Ho2CoPa4O14 (C2/m); r²SCAN+U; formation enthalpy -3.81 eV atom⁻¹
Li2HgBr4 (lithium mercury bromide) (P-42m); DFT-PBEsol; volume 28.3 Å³ per atom
SrFeVO5 (C2/c); r²SCAN+U; maximum local moment m_max 3.80 Bohr magnetons; saturation magnetic polarisation J_s 0.00 T; energy advantage of parallel spin alignment over the best alternative arrangement -165 meV per magnetic atom
GaSiBr3 (P21/m); DFT (r2SCAN); volume 31.9 Å³ per atom
UMgSn (I4/mmm); DFT-PBE; maximum local moment m_max 2.58 Bohr magnetons; saturation magnetic polarisation J_s 0.00 T; modulus of the electron spin polarization P(E_F) 0.0 %; energy advantage of parallel spin alignment over the best alternative arrangement -30 meV per magnetic atom
Na2BiO3 (C2); DD-r²SCANH with spin-orbit coupling; computed VBM–CBM gap 3.30 eV
zinc-blende AlAs (F-43m), at 2 GPa; GW (G₀W₀@PBE); computed minimum direct band gap 3.220 eV; vs experimental value: AlAs (zincblende, F-43m) at ambient pressure: smallest direct gap 3.03 eV (300 K, excitonic gap, photoluminescence)
intermetallic NbIr (Pmma); DFT (LDA); electronic DOS in a window of about ±0.2 eV centered on the Fermi energy 0.946 states/eV per atom; Fermi-surface average of v_F 4.326 10⁵ m/s
Ge2BiSb3Te8 (C222); PET-MAD-S 1.6 (machine-learned potential); formation enthalpy 0.00 eV atom⁻¹
intermetallic Ti4GaSn (P-6m2), 1/1 SL; DFT-PBEsol; volume 16.7 Å³ per atom
intermetallic LaNi2Bi2 (P4/nmm), element: Ni; DFT (r2SCAN); avg. screening shift (Ni 2p3/2) -0.06 eV
calcium ferrate(IV) (R-3c); r²SCAN+U; maximum local moment m_max 3.49 Bohr magnetons; saturation magnetic polarisation J_s 0.87 T; modulus of the electron spin polarization P(E_F) 100 %; vs experimental value: CaFeO3 (Pnma): ordered moment 3.5 μB (for Fe, the larger of two Fe moments, in a spiral model, at 15 K, by neutron diffraction, on a powder)
intermetallic TiRuRhIn (P4_2/mmc); DFT (r2SCAN); volume 15.4 Å³ per atom
NaLiRe2O8 (sodium lithium rhenium oxide) (C2); DFT (r2SCAN); volume 13.6 Å³ per atom
RbYS2 (rubidium yttrium sulfide) (R-3m), under biaxial strain of -3% in the (0001) plane, other dimensions fixed; HSE06@PBE; computed VBM–CBM gap 3.06 eV; vs experimental value: RbYS2 (R-3m): optical gap 4.04 eV (at room temperature, from photoluminescence excitation spectra, on an Eu-doped single crystal)
MnFeP2S6 (C2), sheet, 2 layers; rev-vdW-DF2; cleavage energy E_cl 0.33 J/m^2
marcasite-type ruthenium diphosphide (Pnnm); DFT-PBEsol (remark: doubtful); harmonic mean of the directional hole effective masses 0.257 m_0
beta-cobalt monoaluminide; DFT-PBEsol; electronic DOS in a window of about ±0.4 eV centered on the Fermi energy 0.489 states/eV per atom; shear modulus (VRH average) 123.8 GPa; Hill Young's modulus E_H 306.4 GPa; C11 316.1 GPa; C12 133.2 GPa; C44 151.7 GPa; vs experimental value: Young's modulus 300 GPa
RaTaAsO5 (Pnma); DFT (r2SCAN); average surface energy of the equilibrium crystal shape 0.50 J/m^2; percentage area of the main crystallographic form in the equilibrium habit 51 %; flatness of the equilibrium crystal shape 2.26; elongation of the Wulff shape 1.08; particle sphericity from the Wulff construction 0.81; formation energy E_f of 5 nm NPs -2.524 eV atom⁻¹
Sm2ThAlC (P4/mmm); DFT (r2SCAN) (remark: 4f moments left out); net spin moment 0.00 Bohr magnetons per atom
NaLi3O2 (sodium lithium oxide) (Pn-3m); DFT-PBEsol; bulk elastic modulus 71 GPa
fluorite-type strontium dichloride; DFT-PBEsol; electron effective mass 0.37 m_0
GdZrSb (gadolinium zirconium antimonide) (I4/mmm); DFT (r2SCAN); volume 25.9 Å³ per atom
Cs2Bi2Al2O7 (cesium bismuth aluminum oxide) (P-3m1); DFT (r2SCAN); electron effective mass 0.79 m_0